DFT results

We ran DFT (r2SCAN) on tetragonal Mo₅Ti₃C₃ in P4/mmm and found that its elastic shear modulus is 123 GPa and its Young's modulus of elasticity is 317 GPa.
We ran DFT (r2SCAN) on orthorhombic Cu₁₀CaSr in Pmmm and found that its σ_abs/V for a small spherical nanoparticle in water at λ = 400–700 nm is 27 μm²/μm³ and its σ_abs/V for a small spherical nanoparticle in water at λ = 700–1350 nm is 3.4 μm²/μm³.
When orthorhombic Bi₃Hf₄Te in Pmmn is calculated with r2SCAN+rVV10, the g(E_F) is 0.41 per eV per atom.
When rhombohedral Mn₃Te₈ in R3̄ is calculated with hybrid DFT (HSE06), the calculated E_g is 0.00 eV.
We ran r2SCAN+rVV10 on F-43m AlSb(100) on Cmcm CaPtO3(011) and found that its W_sep is 2.27 J/m2, its shortest distance across the interface is 1.78 Å and its interface dipole Δ is -0.454 eV.
We ran HISS on orthorhombic Mo₄WNb in Cmmm and found that its calculated E_g is 0.00 eV.
We ran r2SCAN+rVV10 on PbGdAgTe3 in P21/m and found that its mean Bader charge on silver atoms is 0.04 e, its mean Bader charge on lead atoms is 0.88 e, its mean Bader charge on gadolinium atoms is 1.72 e and its mean Bader charge on tellurium atoms is -0.88 e.
When LaAg2 in P6/mmm is calculated with DFT (r2SCAN), the per-atom electron population of the occupied La(5d) states is 2.3, the band center ε_5d − E_F of occupied La states is -2.00 eV, the per-atom electron population of the occupied La(4f) states is 0.1, the band center ε_4f − E_F of occupied La states is -1.82 eV, the per-atom electron population of the occupied Ag(4d) states is 9.8 and the band center ε_4d − E_F of occupied Ag states is -5.06 eV.
When trigonal Ta₂Sn₂SSe₇ in P3m1 (-0.8% biaxial strain in the (0001) plane) is calculated with r2SCAN+D3(BJ), the cell parameter a is 3.619 Å, the c lattice constant is 24.93 Å, the calculated density is 6.954 g/cm^3, the average nearest-neighbor distance is 2.620 Å, the smallest first-neighbour distance of selenium is 2.617 Å and the maximum first-shell Se–neighbour separation r_max is 2.658 Å.
When TiTaCSe2 in P3m1 is calculated with PBEsol+DMFT, the largest persistent d-electron local moment in the paramagnet is 0.070 Bohr magnetons, the maximum equal-time d-shell moment is 1.525 Bohr magnetons and the QP mass enhancement is 1.035.
We ran hybrid DFT (HSE06) on monoclinic Bi₂LuYO₈ in C2 (1 + 1 superlattice) and found that its CBM effective mass is 0.36 m_0.
We ran DFT (r2SCAN) on aluminium arsenide (AlAs) (remark: without LO-TO splitting) and found that its highest-frequency Γ mode without LO–TO splitting is 358 cm-1. Experiment gives it a highest zone-centre phonon of 363 cm⁻¹ (zinc blende, Raman).
When tetragonal TiMgLi₂Se₄ in I4̄ is calculated with DFT-PBEsol, the Debye temperature (elastic) is 194.8 K.
We ran DFT-PBEsol on MoPt in P-6m2 (on the lattice of MoRu) (remark: without LO-TO splitting) and found that its highest-frequency Γ mode without LO–TO splitting is 249 cm-1.
We ran DFT (r2SCAN) on MgTi4Rh5 in P4/mmm and found that its plasma frequency is 4.16 eV, its r.m.s. Fermi speed is 3.39 ×10⁵ m/s, its ρλ is 10.1 ×10⁻¹⁶ Ω m², its ω_p,min is 1.76 eV, its maximum plasma frequency is 4.95 eV and its ρλ product along the best axis is 7.21 ×10⁻¹⁶ Ω m².
We ran PET-OMAD-S+D3(BJ) (machine-learned potential) on monoclinic Bi₂Zn₂CaBaH₂ in Pm (1 + 1 superlattice) and found that its compression modulus is 47 GPa.
When rhombohedral LaAlO₃(011̄2) deposited on SrTiO₃(100), coincidence cell 3 is calculated with hybrid DFT (HSE06) (remark: this method missed its lab check), the valence band offset (LaAlO₃ relative to SrTiO₃) is 0.47 eV and the conduction band offset (LaAlO₃ relative to SrTiO₃) is 2.39 eV. Measurements on the interface of SrTiO3 with LaAlO3 find a valence band offset of 0.35 eV (SrTiO3's edge is the higher, LaAlO3 film grown by molecular beam epitaxy on SrTiO3, core-level photoemission).
We ran r2SCAN + spin-orbit coupling on tetragonal Pt₂CrTa in P4/mmm and found that its orbital moment μ_L of Ta for spins parallel to the c axis is -0.070 Bohr magnetons, its orbital moment μ_L of Cr for spins parallel to the c axis is -0.017 Bohr magnetons and its orbital moment per Pt atom (M ∥ a) is 0.004 Bohr magnetons.
When orthorhombic CaSrLi₄Si₂O₈ in Pbcm is calculated with DFT (r2SCAN), the one-dimensional r.m.s. amplitude of vibration of lithium atoms at 298 K is 0.098 Å, the one-dimensional r.m.s. amplitude of vibration of strontium atoms at 298 K is 0.087 Å, the one-dimensional r.m.s. amplitude of vibration of calcium atoms at 298 K is 0.079 Å, the one-dimensional r.m.s. amplitude of vibration of silicon atoms at 298 K is 0.062 Å and the one-dimensional r.m.s. amplitude of vibration of oxygen atoms at 298 K is 0.082 Å.
When trigonal Ni₂AlRu₃ in P3m1 is calculated with AM05, the V/N is 12.5 Å³/atom.
When C4H6FeO6 in P212121 is calculated with hybrid DFT (HSE06), the calculated E_g is 3.74 eV.
When tetragonal In₂BaSe₄ in I422 is calculated with r2SCAN+rVV10, the single-crystal elastic constant C11 is 48.6 GPa, the single-crystal elastic constant C12 is 16.5 GPa, the single-crystal elastic constant C13 is 17.1 GPa, the single-crystal elastic constant C33 is 82.6 GPa, the single-crystal elastic constant C44 is 17.3 GPa and the single-crystal elastic constant C66 is 14.5 GPa.
When valence-band holes in orthorhombic hafnium diarsenide (HfAs₂) in Pnma is calculated with r2SCAN + spin-orbit coupling (remark: The undoped crystal's own electrons and holes change the coefficient by 10 μV/K or more up to 10²⁰ per cm³ at 300 K, up to 10²⁰ at 600 K and up to 10²¹ at 900 K, and the second set's often at heavier doping and lower temperature too. Those values, of which some even have their sign reversed, hang on the overlap, and on giving electrons and holes the same relaxation time. r2SCAN can close a real gap), the Seebeck coefficient S at T = 900 K and doping concentration 1e+18 cm⁻³ is -10 μV/K, the Seebeck coefficient S at T = 900 K and doping concentration 1e+19 cm⁻³ is -9 μV/K, the Seebeck coefficient S at T = 900 K and doping concentration 1e+20 cm⁻³ is -3 μV/K and the Seebeck coefficient S at T = 900 K and doping concentration 1e+21 cm⁻³ is 41 μV/K.
We ran DFT (r2SCAN) on Ta2O5 in Pbam and found that its electric field gradient V_zz at Ta is 28.7 ×10²¹ V/m², its EFG asymmetry (Ta) is 0.10, its unsigned quadrupole coupling constant (QCC) of Ta is 2202 MHz and its highest NQR transition frequency for Ta is 471 MHz.